DFT results

[DFT-r2SCAN] NbN (P-62m): bulk modulus B = 300 GPa; vs lab value: NbN (hexagonal epsilon-NbN, P63/mmc): bulk modulus = 360 GPa (powder, synchrotron XRD in diamond-anvil cell)
[DFT-PBEsol] distorted-rutile niobium dioxide (I41/a): lowest zone-centre optic mode frequency (negative when imaginary) = 66.48 1/cm
[DFT-r2SCAN] FeCo (Fd-3m), (111) surface: E_surf = 2.65 J/m^2
[PET-MAD-S 1.6+D3(BJ) (machine-learned potential)] C3BrN (P21/m): VRH shear modulus G = 5.61 GPa, E_Hill = 14.64 GPa, Hill-averaged Poisson ratio = 0.304
[r2SCAN+U] ZnTi2(PO4)3 (R-3c): shear modulus G = 57.9 GPa, Young's modulus of elasticity = 153 GPa, transverse contraction ratio = 0.32, volumetric mass density = 3.38 g/cm^3, inverse volume compressibility = 143 GPa, universal anisotropy index A^U = 0.21
[r2SCAN+rVV10] BaSrCdAs2 (Cmc21): electron m* (∥ c) = 0.15 m₀, electron effective mass m_e* along the b direction = 0.17 m₀, conduction-band effective mass along a = 0.22 m₀
[PBE+D3] BaSm2ZnO5 (Pnma): unit cell dimension a = 12.558 Å, cell length b = 5.809 Å, length of lattice vector c = 7.211 Å; vs lab value: a = 12.588, b = 5.812, c = 7.204 Å (powder X-ray Rietveld refinement, on the paper's own axes)
[r2SCAN+rVV10] C14H16AlNS2 (P-1): energy separation ΔE to the next valence band = 0.00 eV
[r2SCAN + spin-orbit coupling] TiVCr (I4mm): E_MCA = -0.013 meV per magnetic atom
[DFT-r2SCAN] La3ZnSi2 (Pnma): bulk modulus B = 52 GPa
[evGW0] ZnSnAsP (Cc): calculated electronic band gap = 1.21 eV
[r2SCAN+U] Ti2O3 (titanium(III) oxide) (Pbca) (remark: the magnetic order is undecided): largest atomic magnetic moment = 0.66 Bohr magnetons, μ_0M_s = 0.00 T, min(E_non-FM) − E_FM = -13 meV per magnetic atom
[DFT-HSE06] Ra2Rh3O8 (P-1): calculated smallest direct gap = 1.62 eV
[DFT-r2SCAN] Sc2Rh5B2Sb (P4/mbm): plasma frequency ω_p = 3.69 eV, √⟨v_F²⟩ = 5.19 ×10⁵ m/s, bulk resistivity × electron mean free path = 20.3 ×10⁻¹⁶ Ω m², minimum plasma frequency = 2.05 eV, largest intraband plasma frequency = 5.70 eV, resistivity–mean free path product along the best axis = 8.89 ×10⁻¹⁶ Ω m²
[DFT-HSE06] Li8PtO6 (R-3), point defect Mn(Li) (12-fold site), x_Mn = 12.5%: calculated largest energy gap near the Fermi level = 3.373 eV, calculated energy gap between occupied and unoccupied states = 3.373 eV, net magnetic moment of the simulation cell (spin only) = 4 Bohr magnetons, maximum site-projected spin moment = 3.372 Bohr magnetons
[DFT-PBEsol] Ga2S2Te (I41md), point defect Ta(Ga), 1/16 substitution: substitution energy = 2.08 eV
[DFT-r2SCAN] Hf5TiZn4 (P4/mmm): calculated electronic band gap = 0.00 eV
[G0W0 from r2SCAN] Zr3TiO8 (P1): one-shot GW band gap = 5.30 eV
[DFT-r2SCAN] Ba2Cu2Cd2S5 (C2/m), at 300 K: frequency below which phonons contribute 50% of κ_L = 41 1/cm, frequency below which phonons contribute 90% of κ_L = 93 1/cm
[DFT-r2SCAN] KFeHfS3 (P21/m): electron effective mass for density of states calculations = 0.98 m₀, conduction band effective density of states N_c at room temperature = 2.4e+19 cm^-3, ΔE to next CB (same spin) = 0.37 eV, effective mass of a hole (m*_h) = 10 m₀, density of states effective mass of holes = 11 m₀, hole effective density of states (Nv) at room temperature = 8.6e+20 cm^-3
[DFT-PBEsol] CsCuSe (Cmcm): ΔE_f = -0.69 eV/atom
[DFT-PBEsol] CaC4S4 (I41/amd): lowest zone-centre optic mode frequency (negative when imaginary) = -38.74 1/cm, relative permittivity ε_r (electronic contribution, averaged over directions) = 6.037, directionally averaged long-wavelength refractive index = 2.457
[r2SCAN+rVV10 with HSE06 band edges] Cu2MoS4 (copper(I) tetrathiomolybdate) (P-42m), point defect F(S): donor level (0/1+) above E_v = 0.98 eV, donor ionization energy (0/1+) = 0.85 eV
[r2SCAN+rVV10 and r2SCAN] Ag2CuTaTe4 (P-42m): elastic constant C11 = 49.3 GPa, elastic constant C12 = 13.5 GPa, elastic constant C13 = 16.0 GPa, elastic constant C33 = 53.0 GPa, elastic constant C44 = 14.2 GPa, elastic constant C66 = 9.0 GPa